Simulation summary

Hg3Se2Cl2 (space group I2_13) by MVS -> calculated band gap 3.0 eV [experiment: band gap 3.2 eV]
SrPtP (space group P-6m2) by PET-OMAD-S (machine-learned potential) (remark: without LO-TO splitting) -> highest zone-center phonon 335 cm-1
InSnSe (space group P-3m1) by r2SCAN+rVV10 -> vibrational free energy (50 K) 21 meV/atom, vibrational free energy (100 K) 13 meV/atom, vibrational free energy (200 K) -16 meV/atom, vibrational free energy (298 K) -56 meV/atom, vibrational free energy (600 K) -223 meV/atom, vibrational free energy (1000 K) -505 meV/atom
Ir(111)/Mg(0001) by r2SCAN+rVV10 -> work of separation 3.53 J/m², shortest distance across 2.54 Å, contact potential 1.75 eV
RbSbB2O6 (space group Pmn2_1) by r²SCAN -> formation energy -2.2 eV/atom
BiMg2HfO6 (space group R3) by r²SCAN -> effective density of valence states at 300 K 7.9e+20 per cm³, distance to the next valence band of its spin 1.58 eV, distance to the valence top of the other spin 1.39 eV
Li2HfI6 (space group R-3) by r2SCAN+D3(BJ) -> volume 34 Å³/atom
C49 HfSi2 by r²SCAN -> resistivity at 300 K (a) 14 μΩ cm, resistivity at 300 K (b) 37 μΩ cm, resistivity at 300 K (c) 12 μΩ cm [experiment: resistivity 45 μΩ cm, resistivity 50 μΩ cm (295 K)]